DFT results

Rb2GeClBr3 (space group Immm) by PET-OMAD-S (machine-learned potential) (remark: without LO-TO splitting) -> highest-frequency Γ mode without LO–TO splitting 125 cm^-1
Y3PSe2 (space group Immm) by r²SCAN -> DOS at EF 0.36 per eV per atom
C11H5F4NO (space group P-1, No. 2) by r2SCAN + spin-orbit coupling -> r2SCAN band gap with spin-orbit coupling 2.74 eV
O as an interstitial at the interface of C54-TiSi2(311) on Si(111), 1.3×10¹⁴ per cm² by r²SCAN (remark: an idealized interface; this method failed its lab check) -> n-type Schottky barrier ΦBn 0.23 eV, p-type SBH 0.55 eV
BaZnSn2F8 (space group P-1, No. 2) by r2SCAN and r2SCAN+rVV10 -> electronic dielectric constant 3.05, ionic dielectric constant 30.4, refractive index (RI) 1.75, optical anisotropy Δn 0.108, normal-incidence reflectance below the band gap 0.074, electronic polarizability 17.8 Å³ per formula unit
Ta2VO6 (space group P42/mnm) by r2SCAN+U -> shear modulus 93 GPa, modulus of elasticity 243 GPa
TaTiW2 (space group Pm-3m) by r²SCAN -> crystallographic density Dx 15.08 g/cm3, ⟨dNN⟩ 2.771 angstrom, a-axis length 6.405 angstrom
Mg2Sc2Pt3 (space group R-3m) by r²SCAN -> atomic volume 18.5 Å³/atom
zinc-blende CdO by HSE06 -> electronic dielectric constant 4.87, refractive index (RI) 2.21, optical anisotropy Δn 0.000, normal-incidence reflectance below the band gap 0.141, electronic polarizability 4.38 Å³ per formula unit [expt.: CdO (Fm-3m): electronic permittivity 5.4, refractive index 2.49 (at 671 nm, lithium light)]
Fe4Rh2GaSi (space group P-4m2, No. 115) by r²SCAN -> (ρλ)_max (worst transport axis) 11.3 ×10⁻¹⁶ Ω m², current spin polarization 66 %
YBiO4 (space group C2/c, No. 15) by r²SCAN -> low-frequency dielectric constant 19.1
SrMg4Pd (space group Pmma), (100) surface, ending in Mg over SrMgPd by r²SCAN -> vacuum work function 3.25 eV
PdP3 (space group Im-3, No. 204) by r²SCAN -> interband contribution to ε2 at 3 eV 16, interband contribution to ε2 at 5 eV 7.9
Ba3InB9O18 (space group P63/m), electrons by HSE06 + spin-orbit coupling -> S at carrier concentration 1e+18 cm⁻³ and T = 300 K -427 μV/K, S at carrier concentration 1e+19 cm⁻³ and T = 300 K -234 μV/K, S at carrier concentration 1e+21 cm⁻³ and T = 300 K -13 μV/K
Mg5ZnSTe5 (space group P3m1, No. 156) by LDA -> calculated band gap 1.40 eV
Ac4Si3 (space group I-43d, No. 220), (100) facet by r2SCAN+rVV10 -> vacuum work function 2.10 eV
La2TeS2 (space group P-3m1, No. 164) by r2SCAN + spin-orbit coupling -> spin splitting ΔEVB 0.00 meV, valence-band spin-splitting constant 0.00 eV Å, conduction band spin-splitting energy 0.00 meV, spin-splitting coefficient αCB 0.00 eV Å
Sc5YGaN7 (space group R3m, No. 160) by r²SCAN -> atomic volume 11.6 Å³/atom
Mg5Ag6Ga (space group Immm, No. 71) by r²SCAN -> unscreened plasma energy of the conduction electrons 7.21 eV, smallest eigenvalue of the unscreened plasma frequency tensor 6.95 eV, energy of the lowest plasmon mode 8.70 eV, −Re(ε)/Im(ε) at a wavelength of 633 nm 0.53, absorptance averaged over the solar spectrum in the opaque limit 22 %, visible light transmittance of a 10 nm film 18 %
Ca2CuO2Br2 (space group I4/mmm) by r2SCAN+U+rVV10 -> EFG tensor eigenvalue Vzz for Br -1.47 ×10²¹ V/m², Br-site field-gradient asymmetry parameter 0.00, magnitude of the Br quadrupole coupling constant 11.0 MHz, highest pure quadrupole resonance frequency of bromine 5.48 MHz
Mn4Hg (space group I4/m), double counting: fixed, bands: pbesol, kelvin: 600 by PBEsol+DMFT at 600 K with a fixed double counting -> proportion of states on the magnetic ions at the poorer edge of the DMFT band gap, defined as 0 if the gap is absent or set by a broad band 0.00 %, average long-lived magnetic moment of the Mn atoms from DMFT 3.57 μB
Sc2(SeO3)2(SeO4) (space group P2_1/c, No. 14) by r2SCAN+rVV10 -> shear modulus 31 GPa, modulus of elasticity 76 GPa
Sm2Mo2C3 (space group C2/m, No. 12) by r²SCAN -> Sm 5d partial density of states at the Fermi level per eV per Sm atom 0.53, Mo 4d partial density of states at the Fermi level per eV per Mo atom 0.74, C 2p partial density of states at the Fermi level per eV per C atom 0.13
YNiGa3 (space group Pnma, No. 62) by r²SCAN -> incompressibility 100 GPa
Ti3Ni4Bi4 (space group I-42m, No. 121) by r2SCAN shifted to the HSE06 gap -> calculated blueshift of the absorption onset from the bandgap 0.54 eV, direct absorption onset at α = 10 μm⁻¹ 1.44 eV, absorption coefficient at 589 nm from direct transitions 74 per μm, maximum theoretical PV efficiency for a 0.5-micrometer-thick absorber (direct absorption only) 13.9 %
MgTiNi2 (space group P4/mmm, No. 123) by r²SCAN -> Ti 3d orbital occupancy per atom 3.0, occupied Ti 3d band center relative to the Fermi level -2.54 eV, Ni 3d orbital occupancy per atom 8.9, occupied Ni 3d band center relative to the Fermi level -2.21 eV
Ca2BeN2 (space group Ibam, No. 72) by r²SCAN -> calculated band gap 1.97 eV
BaSr2CrO5 (space group I4/mcm) by r2SCAN+U -> C11 148 GPa, C12 41.3 GPa, C13 61.6 GPa, C33 162 GPa, C44 61.2 GPa, C66 42.2 GPa
PtS (space group P4_2/m, No. 84), electrons as charge carriers by r2SCAN + spin-orbit coupling (remark: The undoped crystal's own electrons and holes change the coefficient by 10 μV/K or more up to 10¹⁹ per cm³ at 600 K and up to 10²⁰ at 900 K, and the second set's often at heavier doping and lower temperature too. Those values hang on the gap, and on giving electrons and holes the same relaxation time. r2SCAN usually makes a gap too narrow. HSE06 gives these bands a gap of 1.19 eV) -> S at carrier concentration 1e+18 cm⁻³ and T = 900 K -84 μV/K, S at carrier concentration 1e+19 cm⁻³ and T = 900 K -134 μV/K, S at carrier concentration 1e+20 cm⁻³ and T = 900 K -215 μV/K, S at carrier concentration 1e+21 cm⁻³ and T = 900 K -109 μV/K
amorphous Hf–Al–Zr–O (22.4 at.% Hf, 10.2 at.% Al, 2.5 at.% Zr and 65 at.% O) by r2SCAN+rVV10 (remark: a learned potential made the glass) -> average Born dynamical charge of aluminum 3.03 e, average Born dynamical charge of hafnium 4.87 e, average Born dynamical charge of oxygen -2.34 e, average Born dynamical charge of zirconium 4.98 e
Zr3RuIr2Ga3 (space group P-62m, No. 189) by r²SCAN (remark: metallic, and in good metals electrons carry most of the heat) -> B/G 2.37, longitudinal wave velocity 5.11 km s⁻¹, shear sound velocity 2.65 km s⁻¹, average speed of sound 2.97 km s⁻¹, Debye temperature 344 K, κ_min 0.88 W/m-K
Y2MgTe4 (space group Fd-3m), (310) surface by r²SCAN -> specific surface energy 0.50 J/m²